DFT results

crystal  symmetry  case  theory  theoretical band gap [eV]  expt.
Hf3N4(11-20) surface  R-3m  d_slab = 5.1 Å  HSE12  1.73  bulk Hf3N4 (cubic (c-Hf3N4), I-43d): band gap = 1.8 eV
Si2ON2  Imm2  -  HSE06  6.41  -
Rb2TlGe2Cl7  C2/m  -  HSE06  2.23  -
BaSe2Mo2O11  Cmc2_1  -  HSE06@PBE  4.24  -
Zr2SnTiTe8  C2/m  +3% biaxial strain in the (001) plane  rev-vdW-DF2  0.00  -
Ba2OTe  P4/nmm  -  HSEsol  1.37  band gap = 2.93 eV (single crystal, optical absorption edge)
AuIn  Pnma  -  HSE06  0.00  AuIn (phase not stated): band gap = 0 eV (a metal, no gap)
Si2GeSn  Cm  -  LDA  0.00  -